Simulation summary

tolbachite (CuCl2) in C2/m, monoclinic by HSE06+D3 → spin magnetic moment of Cu 0.65 Bohr magnetons [experiment: ordered moment = 0.5 μB (for Cu, at 2 K, by neutron diffraction, on a powder)]
Cs2CuCl4 in Pnma, orthorhombic by LAK → spin magnetic moment of Cu 0.64 Bohr magnetons